1. ordered GeSe0.8S0.2 (C2/m), hole-type charge carriers: HSE06 + SOC absolute Seebeck coefficient S(T = 900 K) at doping level N = 1e+18 cm⁻³ 76 μV K⁻¹, absolute Seebeck coefficient S(T = 900 K) at doping level N = 1e+19 cm⁻³ 151 μV K⁻¹, absolute Seebeck coefficient S(T = 900 K) at doping level N = 1e+20 cm⁻³ 133 μV K⁻¹
2. ordered Ba0.5Sr0.5In (R3m): r²SCAN formation energy from the elements -0.46 eV atom⁻¹
3. CsSbS6 (P21/c): r²SCAN+rVV10 second-order elastic constant C46 0.7 GPa
4. BST50 (P4/mmm): GW (G0W0 from r²SCAN) calculated minimum direct energy gap 3.68 eV, quasiparticle weight at the valence band maximum 0.73, quasiparticle residue at the bottom of the conduction band 0.75, calculated energy gap including spin-orbit interaction 3.44 eV, calculated lowest direct energy gap with spin–orbit effects 3.68 eV [experimental value: Ba0.5Sr0.5TiO3 (alloy, Pm-3m): optical gap = 3.05 eV (film, spin-coated at 5500 rpm on Si(100), annealed 850 C, reflectance Tauc plot); BaSrTi2O6 (alloy, Pm-3m): smallest direct gap = 3.96 eV (film, optical transmittance)]